DFT results

AgAl3S5 (space group P1); PBEsol, harmonic, at constant volume; harmonic heat capacity at 298 K by PBEsol 192.6 J/(mol K)
Cs$_2$TlSrBr$_5$ (space group No. 11); PET-MAD, harmonic (on a structure that the potential relaxed and DFT didn't); ratio of the lowest phonon gap's upper edge to its lower (1 if there is no gap) by a learned potential 1; zero-point energy by a learned potential 13.1 meV per atom; vibrational entropy at 298 K by a learned potential 503.1 J/(mol K); harmonic heat capacity at 298 K by a learned potential 221.4 J/(mol K)
LiPd$_2$Sb (space group No. 225), element: Sb; PBEsol, harmonic, at constant volume; harmonic heat capacity at 298 K by PBEsol 92.8 J/(mol K)
K$_3$Nb$_3$O$_6$(BO$_3$)$_2$ (space group No. 157); a learned potential, harmonic, on a structure that the potential relaxed and DFT didn't; ratio of the lowest phonon gap's upper edge to its lower (1 if there is no gap) by a learned potential 1.09; zero-point energy by a learned potential 77.6 meV per atom; vibrational entropy at 298 K by a learned potential 414 J/(mol K)
rhombohedral CuScO$_2$; DFT-PBEsol; mean Grüneisen parameter at 300 K 0.353; heat capacity at constant pressure at 300 K 78.80 J/(mol K); entropy at 298.15 K 89.68 J/(mol K)
HfZr (space group No. 187); PBEsol, harmonic, at constant volume; harmonic heat capacity at 298 K by PBEsol 48.4 J/(mol K)
zinc blende CdS (space group No. 216); DFT-PBEsol; mean linear thermal expansion coefficient at 300 K 3.741 10⁻⁶/K; mean Grüneisen parameter at 300 K 0.449; heat capacity at constant pressure at 300 K 46.32 J/(mol K); entropy at 298.15 K 72.50 J/(mol K) [measured: CdS (P63mc): linear thermal expansion coefficient = 4.2 10⁻⁶/K (300 to 343 K), Grüneisen parameter = 0.61 (298 K), heat capacity = 48.7 J/(mol K) (298 K), standard entropy = 69 J/(mol K) (298 K)]
NaBaTa$_2$O$_6$ (space group No. 123); r2SCAN, quasi-harmonic to first order, at constant pressure, with the electrons' part, if any; heat capacity at constant pressure at 300 K by r2SCAN 205 J/(mol K)
CuGe2P3 (space group Imm2); PBEsol, quasi-harmonic to first order, at constant pressure, with the electrons' part, if any; heat capacity at constant pressure at 300 K by PBEsol 132.6 J/(mol K) [measured: CuGe2P3 (phase not stated): heat capacity = 130 J/(mol K) (300 K)]
B2 OsAl; PET-OMAD-S (machine-learned potential); mean linear thermal expansion coefficient at 300 K 7.359 10⁻⁶/K; mean Grüneisen parameter at 300 K 1.902; heat capacity at constant pressure at 300 K 44.90 J/(mol K); entropy at 298.15 K 55.04 J/(mol K)
rhombohedral GeTe, at 3 GPa; PET-OMAD-S (machine-learned potential); entropy at 298.15 K 85.16 J/(mol K) [measured: GeTe (R3m) at ambient pressure: standard entropy = 21.5 cal/(mol K) (298 K)]
PtO2 (space group Pa-3); a learned potential, harmonic, at constant volume, on a structure that the potential relaxed and DFT didn't; harmonic heat capacity at 298 K by a learned potential 51.3 J/(mol K)
LaTc$_2$BeSi$_2$ (space group No. 123); a learned potential, quasi-harmonic to first order, at constant pressure, on a structure that the potential relaxed and DFT didn't; heat capacity at constant pressure at 300 K by a learned potential 127.8 J/(mol K)
zinc blende BeSe (space group No. 216); DFT (LDA); mean linear thermal expansion coefficient at 300 K 6.551 10⁻⁶/K; mean Grüneisen parameter at 300 K 0.841; heat capacity at constant pressure at 300 K 39.16 J/(mol K); entropy at 298.15 K 42.42 J/(mol K)
B2 YMg (space group No. 221); DFT-PBEsol; mean linear thermal expansion coefficient at 300 K 14.05 10⁻⁶/K; mean Grüneisen parameter at 300 K 1.193; heat capacity at constant pressure at 300 K 49.78 J/(mol K); entropy at 298.15 K 73.66 J/(mol K)
B2 IrAl; PET-OMAD-S (machine-learned potential); mean linear thermal expansion coefficient at 300 K 8.412 10⁻⁶/K; mean Grüneisen parameter at 300 K 2.066; heat capacity at constant pressure at 300 K 45.30 J/(mol K); entropy at 298.15 K 55.18 J/(mol K)
alpha-LiGaO$_2$ (space group No. 166); PET-OMAD-S (machine-learned potential); lowest optical phonon at the zone centre (negative if imaginary) 205.1 cm⁻¹; mean linear thermal expansion coefficient at 300 K 14.77 10⁻⁶/K; thermal expansion coefficient across the c axis at 300 K 13.91 10⁻⁶/K; thermal expansion coefficient along the c axis at 300 K 16.50 10⁻⁶/K; mean Grüneisen parameter at 300 K 1.529; heat capacity at constant pressure at 300 K 79.40 J/(mol K) [measured: LiGaO2 (Pna21): linear thermal expansion coefficient = 13.6 10⁻⁶/K (along c, 293 to 1423 K, high-temperature X-ray powder diffraction)]
CsCdP (space group No. 194); a learned potential, harmonic, at constant volume, on a structure that the potential relaxed and DFT didn't; harmonic heat capacity at 298 K by a learned potential 71.4 J/(mol K)
WMnO3F3 (space group P1, No. 1); PET-OMat, quasi-harmonic to first order, at constant pressure (on a structure that the potential relaxed and DFT didn't); heat capacity at constant pressure at 300 K by a learned potential 159.2 J/(mol K)
rutile RuO$_2$; DFT-PBEsol; mean linear thermal expansion coefficient at 300 K 3.873 10⁻⁶/K; mean Grüneisen parameter at 300 K 1.097; heat capacity at constant pressure at 300 K 55.11 J/(mol K); entropy at 298.15 K 45.06 J/(mol K) [measured: linear thermal expansion coefficient = 3.6 10⁻⁶/K (polycrystal, 293 K), heat capacity = 56.52 J/(mol K) (298 K)]
LaScP$_2$ (space group No. 123); DFT-PBEsol; mean linear thermal expansion coefficient at 300 K 13.09 10⁻⁶/K; mean Grüneisen parameter at 300 K 1.907; heat capacity at constant pressure at 300 K 95.24 J/(mol K); entropy at 298.15 K 123.84 J/(mol K)
KYSe$_2$ (space group No. 166); DFT-PBEsol; entropy at 298.15 K 154.28 J/(mol K)
IrPd (space group No. 123); DFT-PBEsol; mean linear thermal expansion coefficient at 300 K 8.211 10⁻⁶/K; mean Grüneisen parameter at 300 K 2.517; heat capacity at constant pressure at 300 K 50.26 J/(mol K); entropy at 298.15 K 71.34 J/(mol K)
Mg$_4$Ag$_3$PdSb$_4$ (space group No. 215); DFT-PBEsol; mean linear thermal expansion coefficient at 300 K 15.05 10⁻⁶/K; mean Grüneisen parameter at 300 K 1.799; heat capacity at constant pressure at 300 K 295.2 J/(mol K); entropy at 298.15 K 451.4 J/(mol K)